Computed values

triclinic C₈H₂₄AsGaSi₂ [P1̄, No. 2] by r2SCAN+rVV10 => electron effective mass for density of states calculations 0.52 mₑ, conduction band effective density of states Nc at 300 K 9.4e+18 per cm³, ΔE to next CB 0.27 eV, mh 16 mₑ, effective hole mass for density of states calculations 9.0 mₑ, effective valence band density of states (300 K) 6.8e+20 per cm³
Dy3CuSnSe7 [P63] by DFT (r2SCAN) => ⟨V_Bader⟩(Dy) 16.9 Å^3, ⟨V_Bader⟩(Cu) 15.0 Å^3, ⟨V_Bader⟩(Sn) 18.5 Å^3, ⟨V_Bader⟩(Se) 29.6 Å^3
monoclinic strontium silver germanide Sr₂AgGe [P2₁/m, No. 11] by DFT (r2SCAN) => ⟨q_Bader⟩(Sr) 1.32 e, ⟨q_Bader⟩(Ag) -1.06 e, ⟨q_Bader⟩(Ge) -1.59 e
trigonal rubidium lithium osmium bromide RbLiOsBr₆ [P312, No. 149] by r2SCAN+rVV10 => Os spin moment magnitude (with SOC) 1.14 Bohr magnetons
hexagonal PI₃ [P6₃, No. 173] by r2SCAN+rVV10 shifted to the HSE06 gap => long-wavelength refractive index 2.37, high-frequency dielectric constant ε∞ 5.61, real part of the complex refractive index at 589 nm 2.60, zero-frequency electronic birefringence Δn(0) 0.302, birefringence at 589 nm 0.359, direct optical absorption onset E_onset at 1 μm⁻¹ 2.75 eV
K3Cr2P3S12 [P21/c] by hybrid DFT (HSE06) (remark: it relaxed far from the starting structure) => calculated lowest direct bandgap 3.09 eV
SbN2Te2 [C2/m] by r2SCAN+rVV10 => modulus of rigidity 6.3 GPa, Young modulus 16.4 GPa, Poisson ratio 0.30, ρ 4.54 g/cm³, bulk modulus (K) 9.6 GPa, Ranganathan–Ostoja-Starzewski anisotropy index 5.4
monoclinic lithium niobium oxide Li₅NbO₅ [C2/m, No. 12], vacant O site (Va_{O}), 4i site at (0.16, 0, 0.82), under the growth conditions most favorable for the defect by r2SCAN with HSE06 band edges (remark: further charges may be stable) => defect formation energy of the +2 charge state for EF at the valence band edge -6.42 eV, defect formation energy of the +1 charge state for EF at the valence band edge -2.60 eV, defect formation energy of the 0 charge state for EF at the valence band edge 1.85 eV
hexagonal Ta₄GaC₂S [P6̄m2, No. 187] by DFT (r2SCAN) => free-carrier plasma frequency 4.92 eV, Fermi-surface rms average of vF 6.58 ×10⁵ m/s, resistivity–mean free path product (ρλ) 14.2 ×10⁻¹⁶ Ω m², ωp,min 2.17 eV, plasma frequency along the direction where it is highest 5.82 eV, ρ × λ (best axis) 10.3 ×10⁻¹⁶ Ω m²
tetragonal Rb₅CoO₂Se [P4/mmm, No. 123] by r2SCAN + SOC => Co orbital magnetic moment (spin quantization axis along a) 0.066 Bohr magnetons
tetragonal Ca₅MgGa₄ intermetallic [P4/mmm, No. 123] by DFT (r2SCAN) => atomic volume 25.6 Å³ per atom
CuAlSi2As4 [I-4] by hybrid DFT (HSE06) => calculated E_gap 1.42 eV
tetragonal barium gold germanide BaAu₄Ge₃ [P4/mmm, No. 123] by DFT (r2SCAN) => unscreened free-electron (Drude) plasma energy 4.95 eV, lowest bare plasma energy over all polarisations 4.09 eV, lowest plasmon frequency 11.70 eV, localised surface plasmon Q factor (−ε1/ε2) for 633 nm light 0.01, solar absorptance of an opaque sample 40 %, visible transmittance T_vis at a film thickness of 10 nm 24 %
columbite-type MgV₂O₆, at T = 300 K by DFT (r2SCAN) => κL ∥ a (within one 100 nm grain) 3.2 W/m-K, κL along b in a single 100 nm grain 3.0 W/m-K, lattice contribution to the thermal conductivity along c within one grain of size 100 nm 5.9 W/m-K
rhombohedral scandium indium telluride ScInTe₂ [R3m, No. 160] by HSE12s => calculated E_gap 0.00 eV
hexagonal molybdenum telluride MoTe₂ [P6̄m2, No. 187] by r2SCAN+rVV10 => electron effective mass for density of states calculations 2.0 mₑ, conduction band effective density of states Nc at 300 K 7.3e+19 per cm³, ΔE to next CB 0.08 eV, mh 1.9 mₑ, effective hole mass for density of states calculations 2.0 mₑ, effective valence band density of states (300 K) 7e+19 per cm³
CoSn-type RhPb by DFT (r2SCAN) => free-carrier plasma frequency 5.22 eV, Fermi-surface rms average of vF 8.31 ×10⁵ m/s, resistivity–mean free path product (ρλ) 15.6 ×10⁻¹⁶ Ω m², ωp,min 2.70 eV, plasma frequency along the direction where it is highest 8.19 eV, ρ × λ (best axis) 6.56 ×10⁻¹⁶ Ω m²
Fm3̄m LiBr(100) grown on Fm3̄m SrSe(100) by r2SCAN+rVV10 with HSE06 band edges => hole barrier from LiBr into SrSe -1.98 eV, electron barrier from SrSe into LiBr 1.22 eV
crystalline Zr₃VN₄ gate on amorphous ZrO₂ by DFT (r2SCAN) (remark: a learned potential made the glass) => electrode work function (WF) after interface cleavage 2.512 eV, unrelaxed work of adhesion 2.613 J/m²
SrCa4S5 [C2/m], at 300 K by DFT (r2SCAN) => median free path ℓ of the phonons that carry heat 33 nm, median phonon group velocity (heat-carrying modes) 3.1 km/s, median relaxation time of heat-carrying phonons 10 ps
Sc2HfIr5B2 [P4/mbm] by DFT (r2SCAN) => free-carrier plasma frequency 3.63 eV, Fermi-surface rms average of vF 6.05 ×10⁵ m/s, resistivity–mean free path product (ρλ) 23.7 ×10⁻¹⁶ Ω m², ωp,min 0.92 eV, plasma frequency along the direction where it is highest 6.15 eV, ρ × λ (best axis) 8.40 ×10⁻¹⁶ Ω m²
R3̄ ZnTiO₃(101̄4) with an Im3̄m Cr(110) overlayer by r2SCAN+rVV10 => minimum interfacial distance 1.96 Å, dipole-induced potential shift at the interface 0.395 eV
Ba2NpRuO6 [Fm-3m] by r2SCAN+U => σ_abs/V for a small spherical nanoparticle in water at λ = 400–700 nm 2.5 μm²/μm³, σ_abs/V for a small spherical nanoparticle in water at λ = 700–1350 nm 13 μm²/μm³
monoclinic Ag₂Al₂Te₃S [C2, No. 5], interstitial H atom (Hᵢ), in the growth limit that most favours this defect by r2SCAN+rVV10 with HSE06 band edges => formation energy ΔEf with the Fermi level at the center of the bandgap 1.52 eV
orthorhombic La₄ZnGeO [Cmcm, No. 63] by DFT (r2SCAN) => La 5d projected DOS at the Fermi level (states/eV per La atom) 1.07, La 4f projected DOS at the Fermi level (states/eV per La atom) 0.14, Zn 3d projected DOS at the Fermi level (states/eV per Zn atom) 0.015, Ge 4s projected DOS at the Fermi level (states/eV per Ge atom) 0.010, Ge 4p projected DOS at the Fermi level (states/eV per Ge atom) 0.17, O 2p projected DOS at the Fermi level (states/eV per O atom) 0.028
monoclinic silver magnesium gallium selenide AgMgGaSe₃ [Cm, No. 8] by r2SCAN+rVV10 and r2SCAN => peak center of the strongest Raman line 144 1/cm, percent area of the most intense Raman band 20, scattering efficiency of the most intense Raman band 1100 ×10⁻⁹ per cm per sr, differential Raman cross section per unit volume summed over all lines 5200 ×10⁻⁹ per cm per sr, ⟨ε∞⟩ 6.31
monoclinic silver scandium indium telluride Ag₃ScIn₂Te₆ [C2, No. 5] by r2SCAN+D3(BJ) => atomic volume 33.4 Å³ per atom
zinc-blende BP [F4̄3m, No. 216] by HSE06+D3 => ΔEf -0.54 eV per atom [measured: formation enthalpy -115 kJ/mol (from β-rhombohedral boron and white phosphorus, at 298 K, by fluorine combustion calorimetry)]
tetragonal BaWO₄ by DFT-PBEsol => atomic volume 16.6 Å³ per atom
Im3̄m W(111)/R3̄ Te₄O₉(0001) Schottky contact by r2SCAN+rVV10 with HSE06 band edges (remark: this method failed a lab check: a barrier's change between two metals on one substrate) => n-type SBH 1.23 eV, p-type SBH 2.39 eV
tetragonal calcium manganese silicide CaMn₂Si₂ [I4/mmm, No. 139] by DFT (r2SCAN) => resistivity–mean free path product along the worst axis 43.5 ×10⁻¹⁶ Ω m²
rhombohedral Cs₂B₁₂Br₁₂ [R3̄, No. 148] by r2SCAN+rVV10 => ΔEf -0.77 eV per atom